## BaPt2S3 (P41212, 24 atoms per cell, diffraction)
Lab-measured results
unit cell volume: 565.1 Å³

## Fe (bcc, Im-3m, 2 atoms per cell, 293 K, high-purity iron)
Lab-measured results
unit cell volume: 23.54 Å³